First-principles data

TlPbPrBr₆ (#163)
functional: r2SCAN+rVV10
ΔH_f: -1.48 eV per atom

La₄CoNi₂ (#12)
functional: r2SCAN
average Bader volume per La atom: 28.4 Å3
average Bader volume per Co atom: 21.4 Å3
average Bader volume per Ni atom: 23.5 Å3

ordered HfGa₁.₅Al₀.₅ (#65)
functional: r2SCAN
ħω_p (intraband, unscreened): 4.50 eV
smallest eigenvalue of the unscreened plasma frequency tensor: 3.67 eV
lowest plasmon energy ħω_pl: 16.32 eV
solar absorptance of an opaque sample: 42 %
visible light transmittance of a 10 nm film: 19 %
hyperbolic spectral bandwidth Δ(ħω): 0.00 eV

LiTiPdGa (#216)
functional: BEEF-vdW
volume per atom: 14.6 Å3/atom

Sr₂CoPdN (#123)
functional: r2SCAN
(ρλ)_max (worst transport axis): 166 ×10⁻¹⁶ Ω m²

Na₅AgGe₂S₇ (#15)
functional: r2SCAN
volume per atom: 22.4 Å3/atom
experimental value: volume 22.52 Å³/atom (296 K, diffraction)

Ca₃PtCu (#59)
functional: r2SCAN
distance between the nearest platinum and copper atoms: 2.50 Å
distance between the nearest calcium and platinum atoms: 2.93 Å

Ta₃C (#166)
functional: r2SCAN
plasma frequency ω_p: 4.09 eV
√⟨v_F²⟩: 4.68 ×10⁵ m/s
electrical resistivity times electron MFP: 14.4 ×10⁻¹⁶ Ω m²
minimum unscreened plasma frequency: 2.84 eV
Drude plasma energy (maximum over directions): 4.59 eV
resistivity–mean free path product along the best axis: 11.5 ×10⁻¹⁶ Ω m²

CeAuAsO (#129)
functional: r2SCAN
ΔH_f: -1.84 eV per atom

Hf₂VSi₂Ge (#65)
functional: PBEsol+DMFT
largest local d moment surviving at long times in the paramagnet: 0.541 μB
max. instantaneous d moment: 1.901 μB
quasiparticle mass enhancement: 1.244

CVMo (#156)
functional: r2SCAN
a-axis length: 2.974 Å
lattice parameter c: 13.74 Å
theoretical density: 7.522 g/cm3
nearest-neighbor distance averaged over all atoms: 2.063 Å

CaPdAu₂ (#123)
functional: r2SCAN
partial DOS of Ca 3d states at E_F per eV and Ca atom: 0.12
partial DOS of Pd 4d states at E_F per eV and Pd atom: 0.14
partial DOS of Au 5d states at E_F per eV and Au atom: 0.054

Ti₂CoNi₂Si₄ (#156), neutral Ni monovacancy (next to 5 Si and 3 Ti), 36-atom cell, from the pure elements
functional: PBEsol
formation enthalpy: 2.22 eV

WOBr₄ (#79)
functional: r2SCAN+rVV10
electron effective mass: 1.30 m0

Co₃Ni₃Ge₂Si₂ (#8)
functional: PET-OMat-S (machine-learned potential)
bulk modulus: 182 GPa

(Al₂O₃)₀.₉₀₅(SrO)₀.₀₉₅ glass
functional: r2SCAN+rVV10
remark: a learned potential made the glass
density (d): 3.324 g/cm3
elastic modulus: 162.265 GPa
mean cation coordination number: 4.812
average bond length: 1.880 Å
E_form: -3.236 eV per atom

ordered In₀.₇₅Ga₀.₂₅As (#115), on the lattice of In3GaSb4
functional: HSE06
lowest optical phonon frequency at Γ (imaginary shown as negative): 48.83 cm^-1

Mg₈RuAg₂ (#71)
functional: r2SCAN
(ρλ)_max (worst transport axis): 33.8 ×10⁻¹⁶ Ω m²

Li₅HF₄ (#166), +1% biaxial strain in the (0001) plane
functional: r2SCAN
remark: without LO-TO splitting
top zone-centre optical mode: 1115 cm^-1

Pb₂TiVO₆ (#107)
functional: r2SCAN+U
E above hull: 8 meV atom⁻¹
theoretical density: 7.50 g/cm3
DFT+SOC formation energy: -2.246 eV per atom

ordered Bi₆W₀.₅Mo₁.₅TeO₁₈ (#1)
functional: r2SCAN
theoretical density: 8.65 g/cm3
formation energy ΔE_cp relative to the most competing phases: 6 meV atom⁻¹
cohesive energy: 4.54 eV per atom

Nb₃Ni₅Sb₅ (#5)
functional: r2SCAN
electron effective mass: 1.00 m0

CoIr₂ (#139)
functional: r2SCAN
σ_abs/V for a small spherical nanoparticle in water at λ = 400–700 nm: 8.2 μm²/μm³
σ_abs/V for a small spherical nanoparticle in water at λ = 700–1350 nm: 2.0 μm²/μm³

MoPd (#166)
functional: PBEsol
DOS near E_F (about ±0.2 eV): 1.041 states/eV per atom
average v_F: 5.347 10⁵ m/s
energy relative to the Pmma phase: 122.3 meV atom⁻¹